{"compound": "CsC2O2", "space_group": "C2/m", "method": "r2SCAN", "average volume per atom [Å^3/atom]": 19}
{"compound": "hexagonal VB2", "method": "r2SCAN", "average volume per atom [Å^3/atom]": 8, "lab value": "volume 7.93 Å³/atom (295 K, diffraction)"}
{"compound": "BaRh2", "space_group": "Fd-3m", "method": "MACE-MPA-0 (machine-learned potential)", "average volume per atom [Å^3/atom]": 21}
{"compound": "B2NP", "space_group": "P3m1, trigonal", "system": "P = 3 GPa", "method": "PBEsol", "average volume per atom [Å^3/atom]": 9}
{"compound": "AlSc2N3", "space_group": "I4/mmm, tetragonal", "system": "ε_[001] = +3%, uniaxial", "method": "PBEsol", "average volume per atom [Å^3/atom]": 11}
{"compound": "HgCdS2", "space_group": "P-4m2, tetragonal", "method": "Stillinger-Weber (force field)", "average volume per atom [Å^3/atom]": 25}
{"compound": "Bi2Se3", "space_group": "Imm2, orthorhombic", "method": "r²SCAN+rVV10", "average volume per atom [Å^3/atom]": 31, "lab value": "Bi2Se3 (R-3m): volume 28.38 Å³/atom (diffraction)"}
{"compound": "stishovite (SiO2)", "method": "PET-OMAD-S (machine-learned potential)", "average volume per atom [Å^3/atom]": 8, "lab value": "volume 7.77 Å³/atom (diffraction)"}
{"compound": "α′-InAg3", "method": "LAK", "average volume per atom [Å^3/atom]": 21, "lab value": "volume 17.79 Å³/atom (diffraction)"}
{"compound": "wurtzite CdSe", "space_group": "P6_3mc, hexagonal", "system": "P = 3 GPa", "method": "revPBE", "average volume per atom [Å^3/atom]": 29, "lab value": "CdSe (P63mc) at ambient pressure: volume 28.05 Å³/atom (diffraction)"}
{"compound": "Chevrel-phase Mo6NaSe8", "method": "PBEsol", "average volume per atom [Å^3/atom]": 20, "lab value": "volume 20.66 Å³/atom (300 K, diffraction)"}
{"compound": "AlCuTi2", "space_group": "P3m1, trigonal", "method": "r2SCAN", "average volume per atom [Å^3/atom]": 15}
{"compound": "CdCa", "space_group": "R-3m, rhombohedral", "method": "PET-OMAD-S (machine-learned potential)", "average volume per atom [Å^3/atom]": 27}
{"compound": "MnTh2Si3", "space_group": "P6/mmm, hexagonal", "method": "r2SCAN", "average volume per atom [Å^3/atom]": 21}
{"compound": "Na2FeO3", "space_group": "C2/m", "method": "r2SCAN", "average volume per atom [Å^3/atom]": 11}
{"compound": "Be2CaSi2O7", "space_group": "Pmn2_1, orthorhombic", "method": "r2SCAN", "average volume per atom [Å^3/atom]": 10}
{"compound": "Mn2As", "space_group": "P4/nmm, tetragonal", "method": "r²SCAN+rVV10", "average volume per atom [Å^3/atom]": 15, "lab value": "volume 14.86 Å³/atom (diffraction)"}
{"compound": "lucabindiite (KAs4O6Cl)", "method": "LDA", "average volume per atom [Å^3/atom]": 17, "lab value": "volume 17.68 Å³/atom (diffraction)"}
{"compound": "ZrCO4", "space_group": "I4_1/amd, tetragonal", "method": "vdW-DF", "average volume per atom [Å^3/atom]": 10}
{"compound": "alpha-MoB2", "space_group": "P6/mmm", "system": "at 10 GPa", "method": "PBEsol", "average volume per atom [Å^3/atom]": 8, "lab value": "MoB2 (P6/mmm) at ambient pressure: volume 8.36 Å³/atom (diffraction)"}
{"compound": "C15 W2Hf", "method": "PET-OMAD-S (machine-learned potential)", "average volume per atom [Å^3/atom]": 18, "lab value": "volume 18.23 Å³/atom (diffraction)"}
{"compound": "Al2Pd5La", "space_group": "I4/mmm, tetragonal", "method": "r2SCAN", "average volume per atom [Å^3/atom]": 17}
{"compound": "VAlO4", "space_group": "C222_1, orthorhombic", "method": "r2SCAN", "average volume per atom [Å^3/atom]": 20}
{"compound": "VTaHf2O6", "space_group": "P-1, triclinic", "method": "PBE", "average volume per atom [Å^3/atom]": 14}